Calculated properties

When the W_{Ta} defect (site 3 of 3) in zirconium tantalum aluminum carbide ZrTa5Al2C4 (space group P-3m1, no. 164) (1/20 substitution) is calculated with PBEsol, the DOS within ~0.4 eV of E_F is 0.257 states/eV per atom.
We ran OFR2 on Nb2Re2S5Te3 (space group P3m1, no. 156) and found that its DOS within ~0.4 eV of E_F is 0.756 states/eV per atom.
When Pb substituting for Al (next to 6 Al, 4 Ni and 4 Ru) in RuRhNiAl3 (space group P4mm) (8.33% Pb) is calculated with HSE06, the DOS within ~0.4 eV of E_F is 0.196 states/eV per atom.
We ran r2SCAN on the Ni-In compound NiIn2 (space group Fm-3m, no. 225) (remark: doubtful) and found that its DOS within ~0.4 eV of E_F is 0.396 states/eV per atom.
When the Ni-Cu compound NiCu4 (space group P42/m, no. 84) is calculated with HSE06, the DOS within ~0.4 eV of E_F is 0.265 states/eV per atom.
When beta-FeB (space group Pnma, no. 62) is calculated with WC, the DOS within ~0.4 eV of E_F is 0.790 states/eV per atom, the DOS spin polarization near E_F is -63.87 % and the highest spin magnetic moment among all atomic sites is 1.201 μB. Experiment gives FeB (Pnma) an ordered moment of 1.1 μB (for Fe, 4 K, magnetisation).
We ran r2SCAN on the manganese silver tin selenide Mn2AgSnSe4 (space group I-42m, no. 121) and found that its DOS within ~0.4 eV of E_F is 0.326 states/eV per atom and its highest spin magnetic moment among all atomic sites is 4.174 μB.
When the Ti-Rh compound TiRh3 (space group Pm-3m, no. 221) is calculated with mTASK, the DOS within ~0.4 eV of E_F is 0.760 states/eV per atom.
When the Nb_{Hf}× defect (site 1 of 2) in hafnium niobium nitride HfNbN2 (space group P-6m2, no. 187) (48-atom supercell) is calculated with r2SCAN+SOC, the DOS within ~0.4 eV of E_F is 0.279 states/eV per atom.
When Br substituting for Se in 2H-NbSe2 (space group P63/mmc) (1 in 16) is calculated with GFN1-xTB (tight binding), the DOS within ~0.4 eV of E_F is 1.002 states/eV per atom.
We ran HISS on the zirconium cobalt silicide ZrCoSi (space group Pnma, no. 62) (biaxially strained by -1.5% in the (100) plane) and found that its DOS within ~0.4 eV of E_F is 0.429 states/eV per atom, its elastic strain energy is 8.133 meV/atom and its mean in-plane stress σ_∥ (positive = tensile) is -6.168 GPa.
We ran PBEsol on the Fe_{Co} defect in lead cobalt tungsten oxide Pb2CoWO6 (space group C2/m, no. 12) (1/4 substitution) (remark: not the ground state) and found that its DOS within ~0.4 eV of E_F is 0.306 states/eV per atom, its DOS spin polarization near E_F is -96.24 %, its total magnetic moment per cell is 13 μB and its highest spin magnetic moment among all atomic sites is 3.724 μB.
When the Mg_{Ag} defect (next to 6 Al and 3 Y) in Y-Ag-Al compound YAgAl (space group P31m, no. 157) (1/9 substitution) is calculated with PBEsol, the DOS within ~0.4 eV of E_F is 0.578 states/eV per atom.
When Ba4Co2Ag2CN (space group I4/mmm, no. 139) is calculated with r2SCAN, the DOS within ~0.4 eV of E_F is 0.510 states/eV per atom and the highest Γ-point phonon frequency of the simulation cell is 770.5 cm^-1.
We ran PBEsol on Ni substituting for Fe (8-fold site) in Fe5Ge3 (space group P63/mcm) (1 in 20) and found that its DOS within ~0.4 eV of E_F is 0.932 states/eV per atom, its DOS spin polarization near E_F is -56.15 %, its total magnetic moment per cell is 32.63 μB and its highest spin magnetic moment among all atomic sites is 2.036 μB.
We ran r2SCAN on the Pd-Sn compound PdSn3 (space group Cmce, no. 64) (biaxially strained by +1% in the (001) plane) and found that its DOS within ~0.4 eV of E_F is 0.359 states/eV per atom, its elastic strain energy is 1.780 meV/atom and its mean in-plane stress σ_∥ (positive = tensile) is 1.234 GPa.